Computed values

At the r2SCAN+U level, rhombohedral NiNaAsO4 (R-3, rhombohedral) shows a V/N of 13 Å³ per atom. According to DFT (PBEsol), zinc-blende MgSe (F-43m, cubic) has a V/N of 26 Å³ per atom. At the HSE06 hybrid DFT level, Y3NbO7 (Pnma) shows a V/N of 13 Å³ per atom. According to r2SCAN+U, CoV3O8 (P1) has a V/N of 22 Å³ per atom. According to B1WC, InGaN2 (P3m1) has a V/N of 13 Å³ per atom. At the MACE-MPA-0 (machine-learned potential) level, cubic InW3 (Pm-3n, cubic) shows a V/N of 17 Å³ per atom. According to r2SCAN+rVV10, NaCl-type NpSb has a V/N of 31 Å³ per atom. Experimentally, it has a volume of 30.58 Å³/atom (diffraction). According to r2SCAN meta-GGA, Cr3GeN (P-4m2) has a V/N of 13 Å³ per atom. In experiments on Cr3GeN (P-421m), the volume is 11.59 Å³/atom (diffraction). At the r2SCAN+U level, triclinic W2NiLi2O8 (P-1, triclinic) shows a V/N of 10 Å³ per atom. In the lab, it shows a volume of 10.34 Å³/atom (diffraction). At the r2SCAN+U level, orthorhombic WCrYO6 (Pna21, orthorhombic) shows a V/N of 11 Å³ per atom. At the SCAN+rVV10 level, rhombohedral Mg3Be2Se2Te3 (R3m, rhombohedral) (-2% biaxial strain in the (0001) plane) shows a V/N of 25 Å³ per atom. At the optB88-vdW level, RbY2InS4 (P-6m2) (+1% biaxial strain in the (11-20) plane) shows a V/N of 27 Å³ per atom. According to r2SCAN meta-GGA, tetragonal MgBaGe (P4/nmm, tetragonal) has a V/N of 29 Å³ per atom. In experiments on MgBaGe (P4/nmm), the volume is 28.42 Å³/atom (diffraction). According to r2SCAN meta-GGA, tetragonal ZnBaAsF (P4/nmm, tetragonal) has a V/N of 21 Å³ per atom. According to DFT-LDA, tetragonal NbTiN2 (P4/mmm, tetragonal) (-1.6% biaxial strain in the (001) plane) has a V/N of 10 Å³ per atom. According to PET-MAD-S 1.6 (machine-learned potential), Ag (+1.5% biaxial strain in the (111) plane) has a V/N of 18 Å³ per atom. In experiments on unstrained Ag (Fm-3m), the volume is 17.06 Å³/atom (diffraction). At the B3LYP level, paraelectric TaLiO3 shows a V/N of 11 Å³ per atom. In the lab, TaLiO3 (R3c) shows a volume of 10.57 Å³/atom (293 K, diffraction). At the r2SCAN+rVV10 level, monoclinic OF8S (Cc, monoclinic) shows a V/N of 13 Å³ per atom. At the r2SCAN+rVV10 level, Ba2H2AtCl (P4mm) shows a V/N of 28 Å³ per atom. At the r2SCAN meta-GGA level, monoclinic Ga5Ge2 (C2, monoclinic) shows a V/N of 23 Å³ per atom. According to r2SCAN meta-GGA, Zr2CoSi (Amm2) has a V/N of 18 Å³ per atom. According to r2SCAN+D3(BJ), tetragonal RhFr2F5 (P4/mmm, tetragonal) (-3% biaxial strain in the (001) plane) has a V/N of 22 Å³ per atom. At the SevenNet-l3i5+D3(BJ) (machine-learned potential) level, orthorhombic ScPO4 (Cmcm, orthorhombic) shows a V/N of 12 Å³ per atom. In experiments on ScPO4 (I41/amd), the volume is 10.50 Å³/atom (diffraction). According to r2SCAN+U, triclinic Mo5Li12O17 (P-1, triclinic) has a V/N of 9 Å³ per atom.